DFT results

In the lab, UO3 (Pm-3m) shows a volume of 18.06 Å³/atom (diffraction). r²SCAN+D4 predicts that UO3 (space group Pm-3m) has a mean atomic volume of 17.7 Å³/atom. When unstrained Na (Im-3m) is measured, the plasma energy is 5.7 eV (Drude fit to optical data). RPBE gives Na (space group Im-3m) (+6.75% shear strain between [110] and [001]) a density of states within about 0.2 eV of the Fermi energy of 0.449 states/eV per atom, a mean Fermi velocity ⟨vF⟩ of 11.17 10⁵ m/s, an intraband plasma frequency ωp (isotropic average) of 6.049 eV, a direction-averaged ρλ of 14.47 10⁻¹⁶ Ω m², an E_strain of 2.964 meV atom⁻¹ and a shearing stress of 0.395 GPa. r²SCAN+rVV10 gives cubic BaCuP (barium copper phosphide) (space group P2₁3, No. 198) a mean atomic volume of 22.6 Å³/atom. DFT-r2SCAN gives tetragonal Ti-Ag compound Ti₂Ag (space group I4/mmm, No. 139) a magnetic moment per atom of 0.00 μ_B/atom.